{"formula": "Hf2MnInPb2 intermetallic", "sg": "P4/mmm, No. 123", "xc": "r2SCAN meta-GGA", "volume [Å³ per atom]": 24.6}
{"formula": "chromium silver carbide (Cr2AgC)", "sg": "P-6m2, No. 187", "xc": "r2SCAN meta-GGA", "density [g/cm³]": 7.37, "energy above competing phases [meV/atom]": 210, "cohesive energy [eV/atom]": 4.16, "states at Fermi level [per eV per atom]": 0.51}
{"formula": "nickel gallium telluride (Ni6GaTe2)", "sg": "I4mm, No. 107", "xc": "anisotropic Eliashberg theory in PBEsol", "superconducting temperature by anisotropic Eliashberg theory [K]": 0.0}
{"formula": "wurtzite indium(III) nitride", "sg": "P63mc, No. 186", "case": "at 6 gigapascals", "xc": "PET-OMAD-S (machine-learned potential)", "remark": "without LO-TO splitting", "top optical phonon [cm⁻¹]": 591, "expt.": "InN (F-43m): highest zone-centre phonon = 457 cm⁻¹ (film, Raman scattering)"}
{"formula": "TlBiO2", "sg": "P4mm", "xc": "HSE06 hybrid DFT", "energy of formation [eV per atom]": -0.86}
{"formula": "beta-cristobalite silicon dioxide", "sg": "I-42d, No. 122", "case": "at 4 gigapascals", "xc": "DFT-LDA", "calculated smallest direct gap [eV]": 6.714, "expt.": "SiO2 (P42/mnm) at ambient pressure: optical gap = 8.75 eV (single crystal, 290 K, optical absorption threshold)"}
{"formula": "Au on Rh on Pd(111)", "xc": "RPBE with the computational hydrogen electrode", "overpotential of oxygen reduction [V]": 0.799}
{"formula": "LiBeN", "sg": "P21/c", "case": "gap: HSE06, wavelength: 589, thickness: 500", "xc": "r²SCAN+rVV10", "calculated Kane energy of the transition across the least direct gap [eV]": 0.00}
{"formula": "FeZrF6", "sg": "P-1", "xc": "r²SCAN+U", "spin polarisation of a current along its best direction [%]": 0.0, "largest altermagnetic splitting [eV]": 0.00, "mean altermagnetic splitting [eV]": 0.000}
{"formula": "magnesium manganese bromide (MgMnBr5)", "sg": "P1, No. 1", "xc": "r²SCAN+rVV10", "energy of formation [eV per atom]": -1.21}
{"formula": "NaAgSe", "sg": "Pca21", "xc": "r2SCAN meta-GGA", "volume [Å³ per atom]": 24.2}
{"formula": "Ruddlesden-Popper Ba2ZrO4", "sg": "I4/mmm, No. 139", "xc": "MS2", "calculated smallest direct gap [eV]": 3.550}
{"formula": "scandium manganese phosphide (ScMn2P2)", "sg": "I4/mmm, No. 139", "xc": "DFT (PBE)", "density [g/cm³]": 5.37, "energy above competing phases [meV/atom]": 42, "cohesive energy [eV/atom]": 4.67, "states at Fermi level [per eV per atom]": 0.53}
{"formula": "Heusler TiMnCo2", "sg": "Fm-3m, No. 225", "xc": "DFT (PBE)", "volume [Å³ per atom]": 12.5}
{"formula": "MgCu2-type LuAl2", "xc": "DFT-LDA", "volume [Å³ per atom]": 18.2}
{"formula": "K3AuSn4", "sg": "Pmmn", "xc": "HSE06 hybrid DFT", "calculated band gap [eV]": 0.79}